DFT results

| Formula | Space group | System | Functional | Remark | Result | observed |
|---|---|---|---|---|---|---|
| alpha-quartz GeO2 | P3121 | - | harmonic phonons in HSE06 (as a correction to r2SCAN's) | - | S_vib (298 K, HSE06) 56.7 J/(mol K); HSE06 harmonic constant-volume heat capacity C_V at 298 K 51.9 J/(mol K); upper edge divided by lower edge of the lowest-frequency gap in the HSE06 phonon spectrum (set to 1 without a gap) 1.2; HSE06 hybrid-functional frequency of the top Gamma-point mode excluding the LO shift 971 1/cm; largest imaginary phonon frequency (HSE06, given as negative, 0 if none) 0 1/cm; lowest HSE06 optical phonon frequency at Γ (negative if imaginary) 118 1/cm | standard entropy = 55 J/(mol K) (β, trigonal), heat capacity = 12.45 cal/(mol K) (hexagonal, 298.15 K), highest zone-centre phonon = 960 cm⁻¹ (Raman) |
| WCoFe6 | Fmmm | - | PBEsol+DMFT | - | linear specific heat coefficient γ 57.200 mJ/(mol K²) | - |
| V2FePt3 | Cmmm | - | PBEsol+DMFT | not the ground state | linear specific heat coefficient γ 42.300 mJ/(mol K²) | - |
| NbMoCuAl3 | P63mc | - | PBEsol+DMFT | - | linear specific heat coefficient γ 4.656 mJ/(mol K²) | - |
| V3Se2Te4 | P3m1 | lattice fixed to that of Mo3Se2Te4 | PBEsol+DMFT | - | linear specific heat coefficient γ 56.340 mJ/(mol K²) | - |
| VWB4 | Pmmm | - | PBEsol+DMFT | - | linear specific heat coefficient γ 7.872 mJ/(mol K²) | - |
| LaZnGeF | P4/nmm | - | r2SCAN | - | energy above the ground-state hull 0.0 meV atom⁻¹; cohesive energy E_c 4.48 eV atom⁻¹; density of states at the Fermi energy 0.07 per eV per atom; bare linear specific-heat coefficient γ_b 0.68 mJ/(mol K²); calculated density 6.69 g/cm^3 | - |
| InAlPBi | P2221 | - | r2SCAN | - | lowest optical phonon frequency at Γ (imaginary shown as negative) 37.21 1/cm; mean linear thermal expansivity at room temperature 5.023 ×10⁻⁶ K⁻¹; thermodynamic Grüneisen parameter γ_th at room temperature 0.618; heat capacity C_p at room temperature 92.08 J/(mol K); standard entropy at 298.15 K 141.80 J/(mol K) | - |